| compound | space group | expt. | functional | electronic specific heat coefficient γ calculated with r2SCAN [mJ/(mol K²)] |
|---|---|---|---|---|
| AuGa₂ | Fm-3m, #225 | Sommerfeld coefficient 2.7 mJ/(mol K²) (CaF2 type, low-temperature calorimetry) | r²SCAN with the coupling to phonons | 3.21 |
| CaC2-type YC₂ | - | Sommerfeld coefficient 2.79 mJ/(mol K²) (by heat capacity) | r²SCAN with the coupling to phonons | 2.74 |
| Nb | Im-3m | Sommerfeld coefficient 7.8 mJ/(mol K²) (normal state, critically selected value, low-temperature calorimetry) | r²SCAN with the coupling to phonons | 8.49 |
| 1T-CoTe₂ | - | CoTe2 (Pnnm): Sommerfeld coefficient 12.45 mJ/(mol K²) (below 7 K, from the heat capacity, on a single crystal) | r²SCAN with the coupling to phonons | 4.75 |
| Ti₃GeC₂ MAX phase | - | Sommerfeld coefficient 6.42 mJ/(mol K²) (MAX phase, low-temperature heat capacity) | r²SCAN with the coupling to phonons | 5.74 |
| NaCl-type SnAs | - | Sommerfeld coefficient 2.66 mJ/(mol K²) (from 0.4 to 6 K, by thermal relaxation calorimetry, on a crystal) | r²SCAN with the coupling to phonons | 2.26 |
| SrAlSi | P-6m2 | SrAlSi (phase not stated): Sommerfeld coefficient 5.4 mJ/(mol K²) | r²SCAN with the coupling to phonons | 4.77 |
| LuGa₃ | Pm-3m, #221 | Sommerfeld coefficient 8.52 mJ/(mol K²) (below 8 K, from the heat capacity, on a single crystal) | r²SCAN with the coupling to phonons | 6.48 |
| CsC8 | P6/mmm | CsC8 (phase not stated): Sommerfeld coefficient 5.679 mJ/(mol K²) (low-temperature specific heat) | r²SCAN with the coupling to phonons | 6.35 |